At the PET-OMAD-S (machine-learned potential) level, Cu2Ga4AsPSe4 (space group C222, No. 21) shows a formation energy of -0.4 eV per atom.
At the r²SCAN+rVV10 level, Hg7InS6Cl5 (space group P-1, No. 2) shows a hole mass (at 5° from a) of 1.2 m_e, a hole mass (at 17° from [1−11]) of 13 m_e and a hole mass (at 14° from [011]) of 18 m_e.
According to r²SCAN+rVV10, a Cd-on-W substitution (Cd_W) in D019 WIr3 (space group P63/mmc, No. 194) (1 of 6 replaced) has a density of states within about 0.4 eV of the Fermi level of 0.429 states/eV per atom.
At the DFT-PBEsol level, ordered Ta0.4Nb0.6 (space group Fmmm, No. 69) shows an elastic Debye temperature of 250.4 K. Experiment gives Ta0.4Nb0.6 (alloy, Im-3m) a Debye temperature of 260 K.
At the DFT-PBEsol level, the (100) surface of MnAu3 (space group I4/mmm) (8.0 Å film) shows a mean distance to the nearest neighbour of 2.791 Å, a distance between the film's outermost nuclei of 6.005 Å and a shortest distance between two atoms of 2.775 Å.
According to DFT-r2SCAN, NiRhPd (space group I4mm) has a field gradient Vzz (Ni) of -0.56 ×10²¹ V/m², a field gradient's asymmetry (Ni) of 0.00, a quadrupole coupling size (Ni) of 2.20 MHz, a highest NQR line (Ni) of 1.10 MHz, a field gradient Vzz (Rh) of -0.56 ×10²¹ V/m² and a field gradient's asymmetry (Rh) of 0.00.
According to B3LYP, Ba3Hf2S7 (space group I4/mmm, No. 139) (+3.6% shear deformation between [110] and [001]) has a theoretical band gap of 1.9 eV.
At the DFT-r2SCAN level, Zr2MoGa2 (space group P4/mbm) shows a colour CIELAB (L*) of 75, a colour CIELAB (a*) of -2, a colour CIELAB (b*) of -3 and a colour CIELAB (C*) of 3.
At the DFT-r2SCAN level, the (0001) surface of Lu9Zr10N20 (space group R-3m) shows a work function of 7.2 eV.
According to HSE06 with spin–orbit coupling, electrons in Ba2Pd(AsO4)2 (space group C2/m, No. 12) has a Seebeck coefficient at 900 K (doping 1e+18 per cm³) of -760 μV/K, a Seebeck coefficient at 900 K (doping 1e+19 per cm³) of -561 μV/K, a Seebeck coefficient at 900 K (doping 1e+20 per cm³) of -362 μV/K and a Seebeck coefficient at 900 K (doping 1e+21 per cm³) of -155 μV/K.
At the r²SCAN+rVV10 level, HfO2(011) (Pbca) grown on monoclinic Ta2O5(100) shows a work of separation of 2.03 J/m², a shortest distance across of 2.04 Å and an interface dipole of -1.03 eV.
At the DFT-r2SCAN level, Er4Ir3Pt9 (space group Pm-3m, No. 221) (remark: 4f moments left out) shows a magnetic moment of 0.0 μB per atom.
According to r²SCAN+rVV10, Rb3AuClF (space group P21/m, No. 11) has a volume of 32 Å³ per atom.
According to EAM (force field), Ta2PtAl3 (space group R-3m, No. 166) (remark: doubtful: it relaxed to a cell whose proportions differ from the given one's by over 8%) has a bulk modulus of 133 GPa.
According to r²SCAN+rVV10, RbKSr2Bi2 (space group P4mm, No. 99) has an electron mass (in the ab plane) of 0.18 m_e and an electron mass (along c) of 0.26 m_e.
At the ensemble Monte Carlo (on r²SCAN's valleys corrected by HSE06) level, Bi3InSe6 (space group R3m, No. 160) shows an electron mobility along the field by Monte Carlo of 390 cm²/(V s).
According to DFT-r2SCAN, ZrCo3B2 (space group P6/mmm, No. 191) has a volume of 10 Å³ per atom. Experiment gives it a volume of 10.39 Å³/atom (diffraction).
According to r²SCAN with spin–orbit coupling, AgSnSbS4 (space group Imma, No. 74) (remark: The undoped crystal's own electrons and holes change the coefficient by 10 μV/K or more up to 10²⁰ per cm³ at 300 K, up to 10²⁰ at 600 K and up to 10²¹ at 900 K, and the second set's often at heavier doping and lower temperature too. Those values, of which some even have their sign reversed, hang on the gap, and on giving electrons and holes the same relaxation time. r2SCAN usually makes a gap too narrow. HSE06 gives these bands a gap of 0.43 eV) has a undoped conductivity over relaxation time (a, 300 K) of 0.68 ×10¹⁸ per Ω m s, a undoped conductivity over relaxation time (a, 600 K) of 3.0 ×10¹⁸ per Ω m s, a undoped conductivity over relaxation time (a, 900 K) of 6.8 ×10¹⁸ per Ω m s, a undoped conductivity over relaxation time (b, 300 K) of 0.98 ×10¹⁸ per Ω m s, a undoped conductivity over relaxation time (b, 600 K) of 4.0 ×10¹⁸ per Ω m s and a undoped conductivity over relaxation time (b, 900 K) of 8.2 ×10¹⁸ per Ω m s.
According to r²SCAN+rVV10, YAsS3 (space group Ama2, No. 40) has a mean Bader charge (Y) of 2.05 e, a mean Bader charge (As) of 0.90 e and a mean Bader charge (S) of -0.98 e.
According to r²SCAN+U, ZrMoO4 (space group C2/m, No. 12) has a vibrational free energy (50 K) of 67 meV/atom, a vibrational free energy (100 K) of 66 meV/atom, a vibrational free energy (200 K) of 58 meV/atom, a vibrational free energy (298 K) of 43 meV/atom, a vibrational free energy (600 K) of -40 meV/atom and a vibrational free energy (1000 K) of -204 meV/atom.
At the r²SCAN+SOC level, Pd5Au (space group C2/m, No. 12) shows a volume of 15 Å³ per atom.
At the r²SCAN+rVV10 shifted to the HSE06 gap level, CsAgSe (space group Cmcm) shows an onset of direct absorption at 1 per μm of 2.87 eV, a theoretical onset above band gap of 0.10 eV, an onset of direct absorption at 10 per μm of 3.18 eV, a direct absorption at 589 nm of 0.00 per μm and an efficiency of an ideal solar cell 0.5 μm thick by direct absorption of 6.2 %.
At the DFT-r2SCAN level, KHS2O7 (space group P21/c, No. 14) shows a mean Bader basin volume (K) of 20.0 Å³, a mean Bader basin volume (H) of 1.3 Å³, a mean Bader basin volume (S) of 3.8 Å³ and a mean Bader basin volume (O) of 17.2 Å³.
At the r²SCAN+rVV10 shifted to the HSE06 gap level, Li2ZrI6 (space group R-3, No. 148) shows a theoretical onset above band gap of 0.10 eV, an onset of direct absorption at 10 per μm of 2.86 eV, a direct absorption at 589 nm of 0.00 per μm and an efficiency of an ideal solar cell 0.5 μm thick by direct absorption of 9.0 %.
According to DFT-HSE06, Sr3Mn2O6 (space group I4/mmm, No. 139) has a sizes of the largest moments within atomic spheres (Mn) of 3.14 μB and a sizes of the largest moments within atomic spheres (O) of 0.14 μB.
According to r²SCAN+U, FeNbO3F (space group P21/m) has a field gradient Vzz (Fe) of 9.13 ×10²¹ V/m², a field gradient's asymmetry (Fe) of 0.73, a field gradient Vzz (Nb) of 6.07 ×10²¹ V/m², a field gradient's asymmetry (Nb) of 0.46, a quadrupole coupling size (Nb) of 47.0 MHz and a highest NQR line (Nb) of 7.70 MHz.
At the DFT-r2SCAN level, a (100) film of RhAs (about 11 Å thick, with Zr for the outermost As) shows a work function of 2.8 eV.
According to DFT-r2SCAN, La2Ni4AgSi3 (space group P-4m2, No. 115) has an electrons per atom (filled shells, La 5d) of 2.3, a band centre from the Fermi level (filled shells, La 5d) of -2.81 eV, an electrons per atom (filled shells, La 4f) of 0.2, a band centre from the Fermi level (filled shells, La 4f) of -1.93 eV, an electrons per atom (filled shells, Ni 3d) of 8.9 and a band centre from the Fermi level (filled shells, Ni 3d) of -1.94 eV.
At the DFT-r2SCAN level, the (1 0 1) face of Sc3RuSi3 (space group Pnma, No. 62) (terminated by Ru over ScSi) shows an outer atoms move out from slab middle (Ru) of -0.52 Å.
According to DFT-r2SCAN, Pd3AuAl4 (space group R3) has a wavelength (dip in reflectance) of 560 nm and a reflectance (dip in reflectance) of 46 %.
According to DFT-r2SCAN, CoIrGe (space group Pnma) has a field gradient Vzz (Co) of 2.78 ×10²¹ V/m², a field gradient's asymmetry (Co) of 0.52, a quadrupole coupling size (Co) of 28.3 MHz, a highest NQR line (Co) of 5.89 MHz, a field gradient Vzz (Ge) of 7.78 ×10²¹ V/m² and a field gradient's asymmetry (Ge) of 0.09.
At the HSE06 with spin–orbit coupling level, electrons in SrBr2·H2O (space group Pnma, No. 62) shows a Seebeck coefficient at 900 K (doping 1e+18 per cm³) of -489 μV/K, a Seebeck coefficient at 900 K (doping 1e+19 per cm³) of -294 μV/K and a Seebeck coefficient at 900 K (doping 1e+20 per cm³) of -126 μV/K.